| Crystal | Space group | lab value | Method | Result |
|---|---|---|---|---|
| Cs3Fe2F9 | P63/mmc | volume 18.45 Å³/atom (diffraction) | r2SCAN+U | mean atomic volume 18.4 A^3/atom |
| cubic MnZrF6 | Fm-3m | - | r2SCAN+U | maximum spin moment within an atomic sphere 4.28 μB |